[PET-OMat-S (machine-learned potential)] Ga2CrSb2(010) surface (space group Ibam, orthorhombic), thickness t = 11.7 Å: specific surface energy = 0.22 J m-2
[r2SCAN] GdSi/Ge(110) contact: specific interfacial energy = -0.34 J m-2
[r2SCAN] Al2Ni (space group I4/mmm, tetragonal): width of the hyperbolic frequency range = 0.00 eV, average interband ε₂ between 800 and 2500 nm = 18
[PBE+D3] double perovskite Ba2MgWO6 (space group Fm-3m): ΔHf = -2.84 eV/atom
[HSE06] ScPd2Au (space group P4/mmm): computed energy gap = 0.00 eV
[r2SCAN] BeCdSe2 (space group Pna21, orthorhombic), at 600 kelvin: lattice thermal conductivity along the a axis within a single 100 nm grain = 1.4 W/m·K, grain-interior phonon thermal conductivity parallel to b at 100 nm grain size = 1.8 W/m·K, κL ∥ c (within one 100 nm grain) = 1.6 W/m·K
[r2SCAN] AgZnBaGe2 (space group I-4m2, tetragonal): density = 6.779 g/cc, average nearest-neighbor distance = 2.796 Å, length of lattice vector a = 4.539 Å, cell length c = 10.84 Å, ⟨dNN⟩ (Zn site, 4-fold coordination) = 2.676 Å
[r2SCAN] Ba3In2Ge4 (space group C2/m): 4s orbital population per Ge atom (occupied states) = 1.5, Ge 4s-band center vs. EF (occupied states) = -8.51 eV, 4p orbital population per Ge atom (occupied states) = 3.2, Ge 4p-band center vs. EF (occupied states) = -2.62 eV
[r²SCAN+U shifted to the HSE06 gap] VNbMnO6 (space group Cm, monoclinic): n(0) = 2.30, electronic contribution to the dielectric constant = 5.29, refractive index n (λ = 589 nm) = 2.46, Δn(λ → ∞) = 0.236, optical birefringence at 589 nm = 0.321, direct optical absorption onset E_onset at 1 μm⁻¹ = 2.50 eV
[r²SCAN + SOC] CsCrF3 (space group I4/mcm): Cr orbital moment for magnetization along the a axis = -0.022 μ_B
[r2SCAN] Bi2Sn4In5 (space group C2/m, monoclinic): bare conduction-electron plasma energy Ep = 6.44 eV, minimum principal-axis bare plasma energy ħω_p,min = 5.32 eV, energy of the lowest-lying plasmon = 12.33 eV, plasmonic figure of merit −ε′/ε″ at 633 nm = 2.0, opaque-surface solar absorptance α_sol = 13 %, luminous transmittance of a 10 nm thick film = 15 %
[r²SCAN+U] Mn2SiO6 (space group C2/m, monoclinic): net magnetic moment μ = 0.00 μB per atom
[PBEsol] WMoZrO8 (space group Cc, monoclinic): computed energy gap = 2.94 eV
[r²SCAN + SOC] L12 Al3Lu (remark: The undoped crystal's own electrons and holes change the coefficient by 10 μV/K or more up to 10²¹ per cm³ at 300 K, up to 10²¹ at 600 K and up to 10²¹ at 900 K, and the second set's often at heavier doping and lower temperature too. Those values, of which some even have their sign reversed, hang on the overlap, and on giving electrons and holes the same relaxation time. r2SCAN can close a real gap. HSE06 gives these bands no gap): S_undoped(300 K) = 0 uV/K, S_undoped(600 K) = 0 uV/K, S_undoped(900 K) = 0 uV/K
[r2SCAN] alpha-BeO, uniaxial strain ∥ [0001]: -0.75% (remark: without LO-TO splitting): highest optical phonon frequency at Γ = 893 cm^-1; vs measured: unstrained BeO (bromellite, P63mc): highest zone-centre phonon = 1097 cm⁻¹ (Raman)
[r2SCAN] CuRu3Sc2 (space group R-3m, rhombohedral): Sc 3d contribution to N(EF) in states per eV per Sc atom = 0.52, Ru 4d contribution to N(EF) in states per eV per Ru atom = 1.26, Cu 3d contribution to N(EF) in states per eV per Cu atom = 0.17
[r2SCAN] NiHo2Ge6 (space group Cmce, orthorhombic), spin-unpolarized: density = 8.17 g/cc, DOS at EF = 0.207 per eV per atom
[r2SCAN] Sn2Rh8Ti (space group Immm, orthorhombic): density of states at the Fermi level = 0.50 per eV per atom
[r²SCAN+U] SnMnO4 (space group I-4m2, tetragonal): mean atomic volume = 12.1 Å³/atom
[optB88-vdW] NiAs-type MoN (space group P63/mmc, hexagonal), strained +5.4% in shear between [11-20] and [1-100]: density of states N(E) averaged over approximately EF ± 0.2 eV = 0.511 states/eV per atom, mean magnitude of the group velocity on the Fermi surface = 6.422 10⁵ m/s, elastic strain energy = 16.62 meV/atom, shear stress σs = 9.782 GPa
[PBEsol] VLi3O4 (space group P2/c, monoclinic), uniaxial strain ∥ [010]: -2%: mean atomic volume = 8.2 Å³/atom; vs measured: unstrained VLi3O4 (Pmn21): volume = 10.65 Å³/atom (diffraction)
[r²SCAN shifted to the HSE06 gap] RbLiTeO3·2H2O (space group P1, triclinic): direct optical absorption onset E_onset at 1 μm⁻¹ = 5.63 eV, computed absorption edge offset above Eg = 0.41 eV, direct optical absorption onset E_onset at 10 μm⁻¹ = 5.67 eV, 589 nm absorption coefficient due to k-conserving transitions = 0.00 per μm, ideal PCE at 0.5 μm absorber thickness (direct transitions only) = 0.0 %
[r2SCAN] Pd2Rh5Ru (space group I4/mmm, tetragonal): reflectivity at 450 nm = 76 %, reflectivity at 550 nm = 80 %, reflectivity at 633 nm = 81 %, reflectivity at 650 nm = 81 %
[r²SCAN with HSE06 band edges] ZnSnF6 (space group R-3), Al on Sn's site (remark: further charges may be stable): (0/-) level relative to the valence band maximum = 2.52 eV, (0/-) level's depth below the conduction band minimum = 3.84 eV
[r2SCAN] AgCu2SbSe4 (space group I-42m): Δa/a (%) per 1% ΔV/V = 0.33, percentage change in lattice constant c for a volume change of 1% = 0.35
[r²SCAN+U] barbosalite (Fe3P2O10H2): highest spin moment in any atom-centred sphere = 3.98 μ_B, avg. spin splitting (VBM − 1 eV to VBM) = 0.005 eV, avg. spin splitting (CBM to CBM + 1 eV) = 0.018 eV, ΔE (lowest non-altermagnetic order minus lowest altermagnetic order) = 3.1 meV per magnetic atom
[HSE06] BaLa2In2O7 (space group P42/mnm), La vacancy: (+/0) level relative to the valence band maximum = 0.55 eV, (+/0) level's depth below the conduction band minimum = 3.54 eV
[PBEsol] K2Li2SnTe4 (space group Fmm2), +1.2% biaxial strain in the (001) plane: mean atomic volume = 31.3 Å³/atom
[r2SCAN] Ni7GaSb2 (space group I4/mmm): L* value = 83, CIE a* = 0.00, b* value = 11, CIELAB chroma C* = 11
[r²SCAN + SOC] GaCuI4 (space group I-4, tetragonal): equilibrium electron-hole pair density of the undoped crystal at 900 K = 4.8e+15 per cm³
[r2SCAN] AgAu3 (space group Pmm2, orthorhombic), at 4.5 GPa (remark: without LO-TO splitting): highest optical phonon frequency at Γ = 162 cm^-1
[PBEsol] Nb6Mn3O11 (space group P-3m1), neutral Mn vacancy (6-fold site), 40-atom cell, from the pure elements (remark: not the ground state): defect formation enthalpy ΔHf = -0.40 eV